| Compound | Symmetry | Theory | Calculated electronic band gap [eV] | measured |
|---|---|---|---|---|
| monoclinic HfMgAc2S6 | P21/c | HSE06 | 3.02 | - |
| monoclinic AuSe | C2/m | r²SCAN0 | 1.40 | band gap 0.7 eV (β, bulk) |
| tetragonal RbBrF | I4/mmm | r2SCAN | 2.56 | - |
| rhombohedral ordered In0.4Ga0.6P0.8Sb0.2 | R3m | PBE0 | 0.99 | - |
| tetragonal ordered In0.4Ga0.2Al0.4N | I-4m2 | r²SCAN+rVV10 | 1.34 | - |
| GdMoO4 | I41/amd | r2SCAN | 0.00 | - |
| orthorhombic Mn2YSe4 | Cmcm | HSE06 | 0.00 | - |
| orthorhombic TiO2 | Pbcn | r²SCANh | 3.60 | TiO2 (anatase, I41/amd): band gap 3.2 eV |
| orthorhombic Y2Se2S | Cmcm | HSE06 | 1.30 | - |
| rhombohedral ordered Sn0.5Ge0.5Se | R3m | HSE06 | 0.25 | - |
| trigonal ReTl2O3F3 | P3m1 | HSE06 | 3.84 | - |
| rhombohedral Pu3YNa4S8 | R-3m | HSE06 | 2.33 | - |